First-principles data

r2SCAN with the coupling to phonons gives Si3Sr2Zn [Imm2, orthorhombic] (spin-orbit: if heavy) a γ (r2SCAN, with SOC correction if any) of 8.63 mJ/(mol K²).
r²SCAN predicts that the (10-11) facet of ordered Hf0.25Zr0.75Ru [R-3m, rhombohedral] (terminated by a half-occupied layer of Hf over Ru) has a mean of the two principal surface stresses (tension positive) of 1.9 N/m.
HSE06 gives Na2SrS2 [P-3m1] a ρ_calc of 2.663 g/cm^3, a mean distance to the closest neighbouring atom of 2.814 Å, a lattice parameter a of 4.433 Å, a lattice parameter c of 7.245 Å and a S–neighbour distance averaged over the 7 closest atoms of 2.902 Å.
r²SCAN predicts that the (110) surface of A15 Nb3Ga [Pm-3n] (ending in half a plane of Nb over Ga) has an electron work function of 3.98 eV.
EAM (force field) predicts that Al2NiPt [Fm-3m, cubic] has an atomic volume of 13.8 Å³/atom.
r²SCAN predicts that Al11Fe4 [P-1, triclinic] has a partial DOS of Fe 3d states at EF per eV and Fe atom of 0.38 and a partial DOS of Al 3p states at EF per eV and Al atom of 0.092.
r²SCAN gives Ru3Si5Y2 [Ibam, orthorhombic] a perceptual lightness L* of 72, a color coordinate a* of 0.00, a colour coordinate b* of 1 and a CIELAB chroma of 1.
r²SCAN gives O3SiSr [P4/mnc, tetragonal] (nonmagnetic calculation) an atomic volume of 15.7 Å³/atom. As measured, O3SiSr (C2/c) has a volume of 14.87 Å³/atom (293 K, diffraction).
r2SCAN with HSE06 band edges gives an As monovacancy in As4BeGe2Zn [I-4, tetragonal] (under the most favorable growth conditions for the defect) (remark: further charges may be stable) a formation energy E_f of the defect with charge 0 for a Fermi level at the top of the valence band of 1.91 eV, a formation energy E_f of the defect with charge -1 for a Fermi level at the top of the valence band of 2.42 eV, a formation energy E_f of the defect with charge -2 for a Fermi level at the top of the valence band of 4.02 eV and a formation energy E_f of the defect with charge -3 for a Fermi level at the top of the valence band of 5.29 eV.
r²SCAN predicts that Ba3Cl3F6In [P6_3/m, hexagonal] has a phonon free energy at 50 K of 35 meV atom⁻¹, a phonon free energy at 100 K of 31 meV atom⁻¹, a phonon free energy at 200 K of 12 meV atom⁻¹, a phonon free energy at 298 K of -17 meV atom⁻¹, a phonon free energy at 600 K of -148 meV atom⁻¹ and a phonon free energy at 1000 K of -381 meV atom⁻¹.
LDA predicts that C54 Ge2Ti [Fddd, orthorhombic] (biaxial ε∥ = -1%, (001) plane) has a lowest optical phonon frequency at Γ (imaginary shown as negative) of 97.89 1/cm.
r²SCAN gives Mn2Au3Al3 [P63/mcm] a Mn magnetic moment of 4.00 μ_B, an Au magnetic moment of 0.04 μ_B and an Al magnetic moment of -0.04 μ_B.